Calculations on C$_{8}$H$_{24}$O$_{4}$P$_{2}$S (P4$_{2}$/nmc) with r2SCAN+rVV10 yield an energy above the convex hull of 119 meV per atom, a cohesion energy of 3.98 eV per atom and a density of 1.45 g/cc. With r2SCAN+rVV10, we obtain for Bi4Te5S (Cm) an energy above the convex hull of 28 meV per atom, a cohesion energy of 2.85 eV per atom, a density of 7.44 g/cc and a ΔH$_{f}$ (incl. SOC) of -0.189 eV per atom. With r2SCAN+U, we obtain for Ti$_{11}$O$_{18}$ (P1) an energy above the convex hull of 37 meV per atom and a density of 4.25 g/cc. Calculations on Cs$_{2}$AgNbS$_{4}$ (Fddd) with r2SCAN+rVV10 yield an energy above the convex hull of 0.0 meV per atom, a cohesion energy of 4.21 eV per atom and a density of 3.89 g/cc. Calculations on C15H13BrN2 (P-1) with r2SCAN+rVV10 yield an energy above the convex hull of 206 meV per atom, a cohesion energy of 5.09 eV per atom and a density of 1.66 g/cc. With r2SCAN+rVV10, we obtain for CsK$_{2}$AsS$_{4}$ (I$\bar{4}$2m) an energy above the convex hull of 69 meV per atom, a cohesion energy of 3.25 eV per atom and a density of 2.63 g/cc. With r2SCAN, we obtain for Cs(UO2)2(C2O4)2(OH)·H2O (P21/m) an energy above the convex hull of 52 meV per atom, a cohesion energy of 5.64 eV per atom, a density of 4.07 g/cc and a ΔH$_{f}$ (incl. SOC) of -1.947 eV per atom. With r2SCAN+U+rVV10, we obtain for ZnFe2(SO4)4·14H2O (P-1) an energy above the convex hull of 1 meV per atom and a density of 2.32 g/cc. Measurements on it find a density of 2.206 g/cm³ (lishizhenite). Calculations on C$_{26}$H$_{34}$N$_{2}$O$_{4}$S$_{4}$ (P$\bar{1}$) with r2SCAN+rVV10 yield an energy above the convex hull of 168 meV per atom, a cohesion energy of 4.63 eV per atom and a density of 1.48 g/cc. Calculations on Al$_{2}$AmSi$_{2}$O$_{8}$ (P$\bar{3}$c1) with r2SCAN yield an energy above the convex hull of 1 meV per atom, a cohesion energy of 6.35 eV per atom, a density of 4.44 g/cc and a ΔH$_{f}$ (incl. SOC) of -3.138 eV per atom. Calculations on ordered Cs$_{0.5}$Li$_{0.5}$GaI$_{4}$ (R$\bar{3}$) with r2SCAN+rVV10 yield an energy above the convex hull of 2 meV per atom, a cohesion energy of 2.62 eV per atom, a density of 4.61 g/cc and a ΔH$_{f}$ (incl. SOC) of -0.929 eV per atom. Calculations on MnSn$_{4}$Te$_{5}$ (I4) with r2SCAN+rVV10 yield an energy above the convex hull of 30 meV per atom, a cohesion energy of 3.30 eV per atom, a density of 6.38 g/cc and a ΔH$_{f}$ (incl. SOC) of -0.298 eV per atom. With r2SCAN+U, we obtain for RbNa7Co2O6 (C2/m) an energy above the convex hull of 0.0 meV per atom and a density of 3.06 g/cc. Calculations on TlIO$_{3}$ (R3m) with r2SCAN yield an energy above the convex hull of 0.0 meV per atom, a cohesion energy of 2.93 eV per atom, a density of 6.79 g/cc and a ΔH$_{f}$ (incl. SOC) of -0.508 eV per atom. Experiment gives it a density of 6.8 g/cm³ (trigonal) and a formation enthalpy of -267.4 kJ/mol (298.15 K, evaluated thermochemical data). Calculations on RbTlMgBr$_{6}$ (P312) with r2SCAN+rVV10 yield an energy above the convex hull of 29 meV per atom, a cohesion energy of 2.81 eV per atom, a density of 4.17 g/cc and a ΔH$_{f}$ (incl. SOC) of -1.254 eV per atom. With r2SCAN+rVV10, we obtain for DyTmGeI$_{2}$ (R3m) (remark: 4f levels left out) an energy above the convex hull of 1 meV per atom, a density of 6.92 g/cc and a ΔH$_{f}$ (incl. SOC) of -1.406 eV per atom.